Simulation summary

KCr2F6 (I-4m2)
functional: r2SCAN+U
net magnetization: 0.0 Bohr magnetons per atom

MgAl₄C₄ (R-3m)
functional: HSE06
net magnetization: 0.0 Bohr magnetons per atom

AgYTe₂ (P3m1)
functional: r2SCAN+rVV10
net magnetization: 0.0 Bohr magnetons per atom

HfSiTe₄ (Cmc2₁)
functional: r2SCAN+rVV10
net magnetization: 0.0 Bohr magnetons per atom

ordered Hg₀.₅Zn₀.₅O (I-4m2)
functional: r2SCAN
net magnetization: 0.0 Bohr magnetons per atom

Ni₃Pd (R-3m)
functional: r2SCAN
net magnetization: 0.7 Bohr magnetons per atom
measured: Ni0.75Pd0.25 (alloy, Fm-3m): saturation moment per atom = 0.59 μB

MgGa₃Ge (P4/nmm)
functional: r2SCAN
net magnetization: 0.0 Bohr magnetons per atom

Ni₄Ga₅ (C2/m)
functional: r2SCAN
net magnetization: 0.0 Bohr magnetons per atom

GdRh₃Si₂ (Imma)
functional: r2SCAN
net magnetization: 1.2 Bohr magnetons per atom

cubic perovskite rubidium cobalt trifluoride
functional: r2SCAN+U
net magnetization: 0.0 Bohr magnetons per atom

CsNaCo₄As₄ (Amm2)
functional: r2SCAN
net magnetization: 0.0 Bohr magnetons per atom

K₂Na₃AuO₄ (C2/m)
functional: r2SCAN+rVV10
net magnetization: 0.0 Bohr magnetons per atom

TaCuGa (Cmcm)
functional: PBE
net magnetization: 0.0 Bohr magnetons per atom

NaRhSe₂ (P-3m1)
functional: r2SCAN
net magnetization: 0.0 Bohr magnetons per atom

K₂Zn(CO₃)₂ (C2/m)
functional: r2SCAN
net magnetization: 0.0 Bohr magnetons per atom

LiYPb₂ (P4/nmm)
functional: r2SCAN
net magnetization: 0.0 Bohr magnetons per atom

Ce₃TiSb₅ (P6₃/mcm)
functional: r2SCAN
remark: the magnetic order is undecided
net magnetization: 0.3 Bohr magnetons per atom

LiMg₃ (P6₃/mmc)
functional: r2SCAN
net magnetization: 0.0 Bohr magnetons per atom

HoZrSb (I4/mmm)
functional: r2SCAN+rVV10
remark: 4f moments left out
net magnetization: 0.0 Bohr magnetons per atom

AcCuPb (P6₃/mmc)
functional: r2SCAN
net magnetization: 0.0 Bohr magnetons per atom

Cr₂O₃(AsO₄) (P1)
functional: r2SCAN+U
remark: the magnetic order is undecided
net magnetization: 0.3 Bohr magnetons per atom

BeCN₂ (I-4m2)
functional: r2SCAN
net magnetization: 0.0 Bohr magnetons per atom

PdPb₇Bi₂ (I4/m)
functional: r2SCAN
net magnetization: 0.0 Bohr magnetons per atom

Sr₂Hf₂Ta₂O₁₁ (C2/c)
functional: HSE06
net magnetization: 0.0 Bohr magnetons per atom